DFT results

At the DFT-r2SCAN level, CoNi (Pmmn) shows a site moments (Co) of 1.97 μB and a site moments (Ni) of 0.81 μB. When CoNi (alloy, Fm-3m) is measured, the ordered moment is 1.8 μB (for Co, neutron diffuse scattering). When CoNi (Fm-3m) is measured, the ordered moment is 0.6 μB (for Ni, neutron diffraction).